Simulation summary

| crystal | symmetry | case | observed | theory | remark | result |
|---|---|---|---|---|---|---|
| SrAlTcO5 | C2/c | - | - | DFT (r2SCAN) | - | field gradient Vzz (Sr) 9.43 ×10²¹ V/m²; field gradient's asymmetry (Sr) 0.38; quadrupole coupling size (Sr) 69.5 MHz; highest NQR line (Sr) 11.5 MHz; field gradient Vzz (Al) 0.70 ×10²¹ V/m²; field gradient's asymmetry (Al) 0.01 |
| tetragonal UPt₂In | I4/mmm, tetragonal | under biaxial strain of +3% in the (001) plane, other dimensions fixed | - | PBEsol+SOC | - | net magnetic moment 0.0 μB/atom |
| 2H-tungsten(IV) selenide | P6₃/mmc, hexagonal | [1-100]–[11-20] shear strain: +3.38% | WSe2 (monolayer, P63/mmc): hole mass 0.45 m_e (monolayer, temperature dependence of Shubnikov-de Haas oscillation amplitude) | rev-vdW-DF2 | - | hole mass (harmonic mean over directions) 0.894 m_e; median energy of the optical transitions 3.988 eV; energy relative to the unstrained cell 5.639 meV/atom; shear stress 2.588 GPa |
| tetragonal FeOsO₄ | I4₁md, tetragonal | - | - | r2SCAN+U | - | electron mass (in the ab plane) 8.6 m_e; electron mass (along c) 0.75 m_e |
| In₀.₁₀₄Ga₀.₈₉₆Se | R3m, rhombohedral | randomly mixed alloy | - | r2SCAN+rVV10 | - | volume 25 Å³/atom |
| trigonal CdZn₂Se₃ | P3m1, trigonal | - | - | MACE-MPA-0 (machine-learned potential) | - | formation energy -0.7 eV/atom |
| bcc Fe | Im-3m | - | saturation moment per atom 2.2 μB (bulk) | RPBE | - | net magnetic moment 2.2 μB/atom |
| CeNBr | P4/nmm | - | - | r2SCAN+rVV10 | - | bulk over shear modulus 1.34; longitudinal sound speed 3.68 km/s; transverse sound speed 2.25 km/s; mean sound speed 2.49 km/s; Debye temperature 270 K; minimum lattice thermal conductivity 0.61 W/(m K) |
| rhombohedral SrMgIrZn | R3m, rhombohedral | - | - | DFT (r2SCAN) | - | calculated band gap 0.0 eV |
| Ti₃SnC₂ MAX phase | P6₃/mmc, hexagonal | - | - | DFT (r2SCAN) | - | states at Fermi level with spin-orbit coupling 0.33 per eV per atom |
| CsCl-type GdAg | Pm-3m, cubic | - | volume 24.37 Å³/atom (diffraction) | DFT (r2SCAN) | - | volume 24 Å³/atom |
| orthorhombic Mg₅AgIn₆ | Immm, orthorhombic | - | - | DFT (r2SCAN) | - | width of hyperbolic range 0.00 eV; mean interband ε2 from 800 to 2500 nm 27 |
| rhombohedral Ba₂ZrSnO₆ | R-3, rhombohedral | - | - | rigid-ion Morse (force field) | doubtful | energy of mixing from BaSnO3 and BaZrO3 in the R-3c structure -0.746 meV/atom |
| cubic Ba₄MgSn₃O₁₂ | Im-3m, cubic | - | - | DFT (r2SCAN) | - | nearest neighbours (Sn–O) 2.03 Å; nearest neighbours (Mg–O) 2.11 Å; nearest neighbours (Ba–O) 2.93 Å |
| cubic SrIrSi | P2₁3, cubic | - | - | DFT (r2SCAN) | - | volume 23 Å³/atom |
| hexagonal Cs₂NaP | P6₃/mmc, hexagonal | - | - | DFT (PBEsol) | doubtful | lattice constant c 12.95 Å |
| YCuZrS4 | Imma | at 300 K | - | DFT (r2SCAN) | - | lattice thermal conductivity 2.9 W/(m K); isotopically pure lattice thermal conductivity 2.9 W/(m K); lattice thermal conductivity in 100 nm grains 1.8 W/(m K); lattice thermal diffusivity 1.6 mm²/s; isochoric heat capacity 1.75 MJ/(m³ K); heat capacity weighted anharmonic linewidth percent of frequency 3.6 |
| monoclinic FeSnWO₆ | C2/c, monoclinic | - | - | r2SCAN+U | - | bulk modulus 194 GPa |
| monoclinic AgCdAlTe₃ | Cm, monoclinic | - | - | r2SCAN+rVV10 | - | net magnetic moment 0.0 μB/atom |
| Pb4Cd2Se5S | C2/m | - | - | DFT (PBEsol) | doubtful: it relaxed to a cell whose proportions differ from the given one's by over 8% | bulk modulus 58 GPa |
| amorphous Zr₀.₈Nb₀.₂O₂.₁/GaN | - | - | - | DFT (r2SCAN) | a learned potential made the glass | insulator density 4.962 g/cm³; insulator's optical permittivity 4.450 |
| hexagonal Mn₅Rh | P-62m, hexagonal | - | - | MACE-MPA-0 (machine-learned potential) | - | shear modulus (Hill average) 72.06 GPa; Young's modulus (Hill average) 181.8 GPa; elastic constant C11 264.4 GPa; elastic constant C12 102.3 GPa; elastic constant C13 37.86 GPa; elastic constant C33 263.4 GPa |
| monoclinic Bi₂CdS₄ | C2/m, monoclinic | geometry from r2SCAN plus rVV10 nonlocal correlation | - | r2SCAN0 | - | calculated least direct gap 2.96 eV |
| Ga6NP5 | P3m1 | +1% biaxial strain in the (0001) plane | - | DFT (PBEsol) | - | volume 19 Å³/atom |